First-principles data

Task: estimate the r2SCAN result for filled skutterudite PrFe4As12.
Answer: zz component of the Pr electric-field-gradient tensor in its principal axis system 0.00 ×10²¹ V/m², zz component of the Fe electric-field-gradient tensor in its principal axis system 2.89 ×10²¹ V/m², electric field gradient asymmetry η at the iron nucleus 0.00, zz component of the As electric-field-gradient tensor in its principal axis system -15.2 ×10²¹ V/m², electric field gradient asymmetry η at the arsenic nucleus 0.39 and As quadrupolar coupling constant C_Q (absolute value) 114 MHz

Task: estimate the PET-MAD-S 1.6 (machine-learned potential) result for BaMgOPo in P6_3mc, hexagonal ((0001) plane strained biaxially by +1%).
Answer: wavenumber of the lowest-lying optical phonon at the Brillouin zone centre (negative if imaginary) 40.80 cm⁻¹

Q: What does r2SCAN give for La3YCo in C2/m?
A: The DOS(E_F) is 1.01 per eV per atom.

Q: What does HSE06 give for c-BN (temperature: 300)?
A: The phonon thermal conductivity along c at room temperature from Boltzmann transport calculations with the HSE06 hybrid functional is 971.23 W/m·K and the increase in lattice thermal conductivity on isotopic purification at room temperature (HSE06) is 120.5 %.
In the lab, it shows a thermal conductivity of 760 W/(m K) (300 K).

Q: What does r2SCAN give for Nb7Ni in R-3m, rhombohedral (uniaxial strain ε = -0.5% along [11-20])?
A: The atomic volume is 17 Å³ per atom.

Task: estimate the PBEsol result for Ti2Ir2CoCuAl2 in P-4m2, tetragonal (120° magnetic spiral).
Answer: DOS within ~0.4 eV of E_F 0.581 states/eV per atom, highest spin moment of any atom 0.987 μ_B and energy relative to the state initialized with parallel spins 20.86 meV per Co atom

Task: estimate the r2SCAN result for AgInCr4S8 thiospinel (at 300 kelvin).
Answer: cubic anharmonicity of the forces at classical thermal amplitudes as a percentage of the harmonic term 16, four-phonon percentage of the total scattering rate of heat-carrying phonons 7 and percentage of κ_lat carried by phonon coherences 3

Task: estimate the r2SCAN+rVV10 result for a neutral Mg vacancy in Mg3HgTe4 in P-43m (Mg-rich).
Answer: defect formation enthalpy ΔH_f 3.8 eV

Task: estimate the r2SCAN with HSE06 band edges result for Ge vacancy in Ca2Ge3O8 in C2/m (site 4h at 0 0.26 0.5).
Answer: unpaired-spin count for q = +2 0.00, unpaired-spin count for q = +1 1, unpaired-spin count for q = 0 2, unpaired-spin count for q = -1 1, unpaired-spin count for q = -2 0.00 and unpaired-spin count for q = -3 1

Task: estimate the PBEsol+D3 result for GaBSi4P2 in I-4, tetragonal.
Answer: E_form -0.1 eV per atom

Task: estimate the PBEsol result for SrN6 in Fddd, orthorhombic.
Answer: atomic volume 15 Å³ per atom

Q: What does r2SCAN+U give for KNa2CrF6 in P2_1/c, monoclinic?
A: The Na quadrupolar coupling constant C_Q (absolute value) is 2.27 MHz, the highest zero-field quadrupole resonance frequency of the Na nuclei is 1.16 MHz, the zz component of the Cr electric-field-gradient tensor in its principal axis system is -1.52 ×10²¹ V/m², the electric field gradient asymmetry η at the chromium nucleus is 0.34, the Cr quadrupolar coupling constant C_Q (absolute value) is 5.51 MHz and the highest zero-field quadrupole resonance frequency of the Cr nuclei is 2.81 MHz.

Q: What does GW (G0W0 from r2SCAN) give for Sn(SeO3)2 in P2_1/c, monoclinic?
A: The calculated bandgap is 6.0 eV.

Q: What does r2SCAN give for ZrAu2Al in P6_3/mmc, hexagonal ((0001) plane strained biaxially by -2.4%)?
A: The strain component in the direction normal to (0001) is 2.936 %.

Q: What does r2SCAN+rVV10 give for Ba3VBS7 in Pnma?
A: The electron effective mass m_e* along the b direction is 1.6 m₀, the electron effective mass along the a axis is 4.7 m₀ and the c-axis electron effective mass is 50 m₀.

Q: What does r2SCAN with HSE06 band edges give for MoPt2Si3 on a CdZnTe2(110) substrate (remark: this method failed its lab check)?
A: The barrier height Φ_Bn is 0.70 eV and the barrier height Φ_Bp is 0.77 eV.

Task: estimate the PBEsol result for CaV2O6 in C2/m, monoclinic (uniaxial strain ε = +0.5% along [001]) (remark: doubtful: two programs disagree under PBEsol).
Answer: atomic volume 15 Å³ per atom

Q: What does r2SCAN-L give for the Cu_{Si} defect in HfNi2Si2 in I4/mmm, tetragonal (1 out of 10)?
A: The DOS within ~0.4 eV of E_F is 0.604 states/eV per atom.

Q: What does r2SCAN give for YIrSn in P-62m?
A: The zz component of the Y electric-field-gradient tensor in its principal axis system is -2.72 ×10²¹ V/m², the electric field gradient asymmetry η at the yttrium nucleus is 0.98, the zz component of the Sn electric-field-gradient tensor in its principal axis system is -3.59 ×10²¹ V/m² and the electric field gradient asymmetry η at the tin nucleus is 0.72.

Task: estimate the r2SCAN result for the 193Ir Mössbauer spectrum of La2TaIr3 in R-3m.
Answer: iridium isomer shift referenced to metallic iridium 1.24 mm/s

Task: estimate the r2SCAN shifted to the HSE06 gap result for Ba2BiIrO6 in P-1, triclinic.
Answer: principal refractive index at 589 nm (44° from b) 2.15, refractive index at 589 nm at 24° to the c axis 2.10 and principal refractive index at 589 nm (56° from a) 2.84

Q: What does r2SCAN give for MgPd5Zn4 in P4/mmm, tetragonal?
A: The E_form is -0.6 eV per atom.

Q: What does PBEsol with spin–orbit coupling give for SrZnSn in P6_3/mmc, hexagonal?
A: The root mean square electron velocity on the Fermi surface is 0.38 ×10⁶ m/s, the total DOS at the Fermi level (both spins) is 0.20 per eV per atom, the λ is 0.21, the electron-phonon coupling parameter for transport is 0.23, the λ_tr-weighted median phonon energy is 9.0 meV and the energy below which phonons contribute half of the electrical resistivity at 77 K is 8.8 meV.

Task: estimate the r2SCAN result for V3B2 on a 4H-SiC(000-1) substrate.
Answer: specific interfacial energy 2.74 J/m²

Task: estimate the r2SCAN result for HoRu2P2 in I4/mmm, tetragonal (remark: metallic, and in good metals electrons carry most of the heat).
Answer: Pugh's ratio B/G 1.65, longitudinal speed of sound 5.95 km s⁻¹, transverse elastic wave velocity v_t 3.44 km s⁻¹, average sound speed v_avg 3.82 km s⁻¹, T_Debye 457 K and minimum lattice thermal conductivity 1.2 W/m·K

Task: estimate the r2SCAN result for Nd2HgO4 in C2/m, monoclinic.
Answer: static dielectric constant ε_0 12

Q: What does r2SCAN shifted to the HSE06 gap give for Bi2B8O15 in P-1, triclinic?
A: The long-wavelength refractive index is 1.72, the high-frequency relative permittivity is 2.94, the refractive index at 589 nm is 1.74, the birefringence Δn at long wavelengths is 0.098, the birefringence (λ = 589 nm) is 0.103 and the Abbe number is 44.

Q: What does r2SCAN+U give for SnVO2 in C2/m, monoclinic?
A: The E_form is -1.8 eV per atom.

Q: What does r2SCAN give for La3SiN4F in Pnma?
A: The bulk modulus B_0 is 136 GPa.

Q: What does r2SCAN give for Cs3LaAc2O6 in C2/m, monoclinic?
A: The zz component of the La electric-field-gradient tensor in its principal axis system is 18.3 ×10²¹ V/m², the electric field gradient asymmetry η at the lanthanum nucleus is 0.01, the La quadrupolar coupling constant C_Q (absolute value) is 90.9 MHz, the highest zero-field quadrupole resonance frequency of the La nuclei is 19.5 MHz, the zz component of the Ac electric-field-gradient tensor in its principal axis system is 49.4 ×10²¹ V/m² and the electric field gradient asymmetry η at the actinium nucleus is 0.00.

Task: estimate the r2SCAN with spin–orbit coupling result for hole carriers in Ca2TiO4 in Pnma, orthorhombic.
Answer: S (300 K, doping 1e+18 cm⁻³) 688 μV K⁻¹, S (300 K, doping 1e+19 cm⁻³) 490 μV K⁻¹, S (300 K, doping 1e+20 cm⁻³) 292 μV K⁻¹ and S (300 K, doping 1e+21 cm⁻³) 100 μV K⁻¹

Q: What does r2SCAN give for 121Sb Mössbauer spectroscopy of Y6SbAs2S3 in C2/m, monoclinic?
A: The δ(Sb) relative to InSb is 1.64 mm/s, the Sb quadrupole coupling constant is -0.81 mm/s, the zz component of the Sb electric-field-gradient tensor in its principal axis system is 1.84 ×10²¹ V/m² and the electric field gradient asymmetry η at the antimony nucleus is 0.63.